At the PBE0 level, tetragonal lithium zinc thiophosphate (LiZnPS4) (I-4) shows a computed energy gap of 4.58 eV. In the lab, LiZnPS4 (I-4) shows a band gap of 3.38 eV (powder, optical gap).